Q: What does GGA-PBEsol give for L12 Ni3Ge (space group Pm-3m, No. 221)?
A: The lowest optical-branch frequency at the BZ center (negative for an imaginary mode) is 171.9 cm-1, the mean coefficient of linear thermal expansion at T = 300 K is 11.73 10⁻⁶/K, the average Grüneisen parameter at 300 K is 2.156, the CP(T = 300 K) is 95.76 J/(mol K) and the entropy (298.15 K) is 115.80 J/(mol K).

Q: What does PBEsol with the coupling to phonons give for LaIr2Si2 (space group I4/mmm, No. 139)?
A: The electronic specific heat coefficient γ is 7.37 mJ/(mol K²).
Measurements on LaIr2Si2 (P4/nmm) find a Sommerfeld coefficient of 8.1 mJ/(mol K²) (from the heat capacity, on a polycrystal).

Q: What does PBEsol, quasi-harmonic to first order, at constant pressure, with the electrons' part, if any give for Na2CaZn3As4 (space group Imm2, No. 44)?
A: The isobaric heat capacity Cp at 300 K (PBEsol) is 247 J/(mol K).

Task: estimate the a learned potential, harmonic, at constant volume, on a structure that the potential relaxed and DFT didn't result for LaNi4Sb4 (space group Cmcm, No. 63) (element: La).
Answer: constant-volume heat capacity CV at 298 K (MLIP, harmonic approximation) 215.1 J/(mol K)

Q: What does r2SCAN, harmonic give for RbNaO (space group P4/nmm, No. 129)?
A: The upper-to-lower edge frequency ratio of the lowest phonon band gap (r2SCAN, 1 if no gap) is 1, the vibrational zero-point energy at the r²SCAN level is 34.1 meV atom⁻¹ and the lattice vibrational entropy (r2SCAN, T = 298 K) is 100.2 J/(mol K).

Task: estimate the PET-OMAD-S (machine-learned potential) result for ordered CdS0.5Te0.5 (space group P-4m2, No. 115).
Answer: lowest optical-branch frequency at the BZ center (negative for an imaginary mode) 39.82 cm-1, mean coefficient of linear thermal expansion at T = 300 K 2.892 10⁻⁶/K, average Grüneisen parameter at 300 K 0.308, CP(T = 300 K) 47.74 J/(mol K) and entropy (298.15 K) 85.08 J/(mol K)

Task: estimate the GGA-PBEsol result for scheelite-type KTcO4 (space group I41/a).
Answer: lowest optical-branch frequency at the BZ center (negative for an imaginary mode) 63.68 cm-1, mean coefficient of linear thermal expansion at T = 300 K 42.66 10⁻⁶/K, average Grüneisen parameter at 300 K 1.512, CP(T = 300 K) 121.86 J/(mol K) and entropy (298.15 K) 162.24 J/(mol K)
In experiments on it, the heat capacity is 123.3 J/(mol K) (298 K) and the standard entropy is 164.8 J/(mol K) (298.15 K, low-temperature calorimetry).

Task: estimate the PBEsol, harmonic result for delafossite copper aluminum oxide (CuAlO2) (space group R-3m, No. 166).
Answer: ω_upper/ω_lower for the first phonon band gap (PBEsol, 1 if none) 1, zero-point vibrational energy calculated with PBEsol 76.3 meV atom⁻¹, vibrational contribution to the entropy at T = 298 K from DFT-PBEsol 66.4 J/(mol K) and isochoric heat capacity at T = 298 K from harmonic lattice dynamics (DFT-PBEsol) 70.8 J/(mol K)
In the lab, CuAlO2 (R-3m) shows a standard entropy of 67 J/(mol K) (298 K).

Task: estimate the PET-OMAD-S (machine-learned potential) result for ordered GaSb0.25P0.75 (space group P-43m, No. 215).
Answer: mean coefficient of linear thermal expansion at T = 300 K 5.832 10⁻⁶/K, average Grüneisen parameter at 300 K 0.716, CP(T = 300 K) 45.22 J/(mol K) and entropy (298.15 K) 59.76 J/(mol K)

Task: estimate the PBEsol+DMFT at 600 K with a fixed double counting, paramagnetic result for KNi2S2 (space group I4/mmm, No. 139).
Answer: PM-state E_gap (DMFT) 0.0 eV, mass enhancement m*/m from DFT+DMFT 1.8, γ_DMFT per f.u. 25.3 mJ/(mol K²), maximum DMFT instantaneous local moment √⟨m_z²⟩ 1.08 μ_B and DMFT long-time local moment along one axis in the paramagnetic state, maximum over sites 0.3 μ_B
Measurements on it find a band gap of 0 eV (a metal, no gap) and a Sommerfeld coefficient of 68 mJ/(mol K²) (from 1.8 to 20 K, from the heat capacity, on a polycrystal).

Task: estimate the PBEsol, harmonic result for Li3ZnSbO5 (space group Cm, No. 8) (element: Sb).
Answer: ω_upper/ω_lower for the first phonon band gap (PBEsol, 1 if none) 1, zero-point vibrational energy calculated with PBEsol 64.9 meV atom⁻¹, vibrational contribution to the entropy at T = 298 K from DFT-PBEsol 185 J/(mol K), normalized first moment of the Sb partial phonon DOS (PBEsol) 230 cm-1, mean force constant of Sb (PBEsol) 561 N/m and Sb RMS thermal displacement per Cartesian direction at 0 K from PBEsol 0.0301 Å

Q: What does PBEsol, harmonic give for Zr2Cu6P5 (space group R-3m, No. 166)?
A: The ω_upper/ω_lower for the first phonon band gap (PBEsol, 1 if none) is 1.36, the zero-point vibrational energy calculated with PBEsol is 39.3 meV atom⁻¹ and the vibrational contribution to the entropy at T = 298 K from DFT-PBEsol is 377 J/(mol K).

Task: estimate the PET-OMat, harmonic, at constant volume, on a structure that the potential relaxed and DFT didn't result for Ba3Fe4MoO12 (space group C2, No. 5).
Answer: constant-volume heat capacity CV at 298 K (MLIP, harmonic approximation) 402 J/(mol K)

Task: estimate the PBEsol, quasi-harmonic to first order, at constant pressure, with the electrons' part, if any result for MoZn9 (space group P-3m1, No. 164).
Answer: isobaric heat capacity Cp at 300 K (PBEsol) 250 J/(mol K)

Q: What does PET-OMAD-S (machine-learned potential) give for L12 AgPt3?
A: The mean coefficient of linear thermal expansion at T = 300 K is 9.137 10⁻⁶/K, the average Grüneisen parameter at 300 K is 2.292, the CP(T = 300 K) is 98.16 J/(mol K) and the entropy (298.15 K) is 155.20 J/(mol K).

Q: What does PET-OMAD-S (machine-learned potential) give for Cs3RbBr4 (space group Pm-3m)?
A: The mean coefficient of linear thermal expansion at T = 300 K is 39.26 10⁻⁶/K, the average Grüneisen parameter at 300 K is 1.613, the CP(T = 300 K) is 209.36 J/(mol K) and the entropy (298.15 K) is 466.08 J/(mol K).

Q: What does GGA-PBEsol give for NaCl-type strontium telluride (SrTe)?
A: The mean coefficient of linear thermal expansion at T = 300 K is 15.31 10⁻⁶/K, the average Grüneisen parameter at 300 K is 1.458, the CP(T = 300 K) is 49.92 J/(mol K) and the entropy (298.15 K) is 91.74 J/(mol K).

Task: estimate the a learned potential, harmonic, on a structure that the potential relaxed and DFT didn't result for Sr2Ca (space group Pnma, No. 62) (element: Sr).
Answer: first phononic band gap edge ratio from a machine-learned interatomic potential (upper/lower, 1 when there is no gap) 1, MLIP zero-point energy E_ZPE 15.7 meV atom⁻¹, harmonic lattice entropy at 298 K from ML force field phonons 147.6 J/(mol K), average vibrational frequency of Sr from a machine-learning potential 75 cm-1 and single-axis rms vibrational amplitude of strontium at 298 K with a machine learning interatomic potential 0.160 Å

Task: estimate the PET-OMat, harmonic, on a structure that the potential relaxed and DFT didn't result for lanthanum cobaltite (LaCoO3) (space group P-1, No. 2).
Answer: first phononic band gap edge ratio from a machine-learned interatomic potential (upper/lower, 1 when there is no gap) 1, MLIP zero-point energy E_ZPE 50.4 meV atom⁻¹ and harmonic lattice entropy at 298 K from ML force field phonons 119.5 J/(mol K)

Task: estimate the GGA-PBEsol result for gamma-CuI (space group F-43m).
Answer: mean coefficient of linear thermal expansion at T = 300 K 13.18 10⁻⁶/K, average Grüneisen parameter at 300 K 1.292, CP(T = 300 K) 49.28 J/(mol K) and entropy (298.15 K) 88.70 J/(mol K)
Measurements on it find a linear thermal expansion coefficient of 19.2 10⁻⁶/K, a heat capacity of 54.24 J/(mol K) (zincblende, 300 K) and a standard entropy of 96.6 J/(mol K) (298.15 K, from the low-temperature data reported by King et al.).

Task: estimate the GGA-PBEsol result for ZnInGaSe4 (space group I-4, No. 82).
Answer: mean coefficient of linear thermal expansion at T = 300 K 8.271 10⁻⁶/K, average Grüneisen parameter at 300 K 0.615, CP(T = 300 K) 166.95 J/(mol K) and entropy (298.15 K) 266.56 J/(mol K)

Task: estimate the GGA-PBE result for B1 rubidium fluoride (RbF).
Answer: mean coefficient of linear thermal expansion at T = 300 K 39.08 10⁻⁶/K, average Grüneisen parameter at 300 K 1.704, CP(T = 300 K) 51.24 J/(mol K) and entropy (298.15 K) 83.88 J/(mol K)
Experimentally, RbF (Fm-3m) has a linear thermal expansion coefficient of 27.5 10⁻⁶/K (295 K), a Grüneisen parameter of 1.37 (NaCl structure, 298 K, thermal expansion data), a heat capacity of 50.6 J/(mol K) (298.15 K) and a standard entropy of 75 J/(mol K) (cubic, 298 K).

Task: estimate the PET-OMAD, quasi-harmonic to first order, at constant pressure (on a structure that the potential relaxed and DFT didn't) result for Cs4BeP2 (space group R-3m, No. 166).
Answer: Cp at 300 K (MLIP) 170.8 J/(mol K)

Task: estimate the a learned potential, harmonic, at constant volume, on a structure that the potential relaxed and DFT didn't result for Na2Sn2O3 (space group I213, No. 199) (element: Na).
Answer: constant-volume heat capacity CV at 298 K (MLIP, harmonic approximation) 154.0 J/(mol K)

Task: estimate the GGA-PBEsol result for antiperovskite La3InN.
Answer: lowest optical-branch frequency at the BZ center (negative for an imaginary mode) 79.43 cm-1, mean coefficient of linear thermal expansion at T = 300 K 8.378 10⁻⁶/K, average Grüneisen parameter at 300 K 1.172, CP(T = 300 K) 121.85 J/(mol K) and entropy (298.15 K) 207.35 J/(mol K)

Q: What does PET-OMAD-S (machine-learned potential) give for CdZnSSe (space group P3m1, No. 156)?
A: The lowest optical-branch frequency at the BZ center (negative for an imaginary mode) is 46.55 cm-1, the mean coefficient of linear thermal expansion at T = 300 K is 5.409 10⁻⁶/K, the α⊥c(300 K) is 12.58 10⁻⁶/K, the αc at 300 K is -8.941 10⁻⁶/K, the average Grüneisen parameter at 300 K is 0.593 and the CP(T = 300 K) is 93.84 J/(mol K).

Task: estimate the GGA-PBE result for LiF (space group Fm-3m) (at 10 GPa).
Answer: mean coefficient of linear thermal expansion at T = 300 K 19.81 10⁻⁶/K, average Grüneisen parameter at 300 K 1.490, CP(T = 300 K) 39.40 J/(mol K) and entropy (298.15 K) 30.46 J/(mol K)
As measured, LiF (Fm-3m) at ambient pressure has a linear thermal expansion coefficient of 37 10⁻⁶/K (273 to 373 K). As measured, LiF (NaCl structure, Fm-3m) at ambient pressure has a Grüneisen parameter of 1.58 (high-temperature limit). As measured, LiF (rock-salt, Fm-3m) at ambient pressure has a heat capacity of 41.9 J/(mol K) (298 K) and a standard entropy of 8.523 cal/(mol K).

Task: estimate the r2SCAN, harmonic result for lithium borocarbide (LiBC) (space group P63/mmc, No. 194).
Answer: upper-to-lower edge frequency ratio of the lowest phonon band gap (r2SCAN, 1 if no gap) 1, vibrational zero-point energy at the r²SCAN level 118.4 meV atom⁻¹ and lattice vibrational entropy (r2SCAN, T = 298 K) 24.9 J/(mol K)

Q: What does GGA-PBEsol give for Pd (space group Fm-3m) (at 2 GPa)?
A: The mean coefficient of linear thermal expansion at T = 300 K is 9.801 10⁻⁶/K, the average Grüneisen parameter at 300 K is 2.186, the CP(T = 300 K) is 25.51 J/(mol K) and the entropy (298.15 K) is 35.54 J/(mol K).
As measured, Pd (Fm-3m) at ambient pressure has a linear thermal expansion coefficient of 11.7 10⁻⁶/K (cold worked) and a standard entropy of 37.6 J/(mol K) (298 K). As measured, Pd (fcc, Fm-3m) at ambient pressure has a Grüneisen parameter of 2.23 and a heat capacity of 26.3 J/(mol K) (293 K).

Task: estimate the GGA-PBEsol result for B2 CoAl (space group Pm-3m).
Answer: mean coefficient of linear thermal expansion at T = 300 K 9.191 10⁻⁶/K, average Grüneisen parameter at 300 K 1.675, CP(T = 300 K) 43.92 J/(mol K) and entropy (298.15 K) 42.66 J/(mol K)
Experiment gives it a standard entropy of 54.4 J/(mol K) (cubic, 298 K).

Task: estimate the PET-OMat, harmonic (on a structure that the potential relaxed and DFT didn't) result for Mn2CuGa (space group P4/nmm).
Answer: first phononic band gap edge ratio from a machine-learned interatomic potential (upper/lower, 1 when there is no gap) 1, MLIP zero-point energy E_ZPE 30.1 meV atom⁻¹, harmonic lattice entropy at 298 K from ML force field phonons 133.2 J/(mol K) and constant-volume heat capacity CV at 298 K (MLIP, harmonic approximation) 94.4 J/(mol K)

Task: estimate the PET-OMAD-S (machine-learned potential) result for tantalum nitride (TaN) (space group I41md, No. 109).
Answer: lowest optical-branch frequency at the BZ center (negative for an imaginary mode) 136.3 cm-1, mean coefficient of linear thermal expansion at T = 300 K 5.710 10⁻⁶/K, α⊥c(300 K) 9.408 10⁻⁶/K, αc at 300 K -1.685 10⁻⁶/K, average Grüneisen parameter at 300 K 1.768 and CP(T = 300 K) 38.96 J/(mol K)
Experimentally, TaN (hcp) has a linear thermal expansion coefficient of 3.6 10⁻⁶/K. Experimentally, TaN (phase not stated) has a linear thermal expansion coefficient of 3.6 10⁻⁶/K (294 to 977 K, approximate) and a heat capacity of 41.87 J/(mol K) (298.15 K).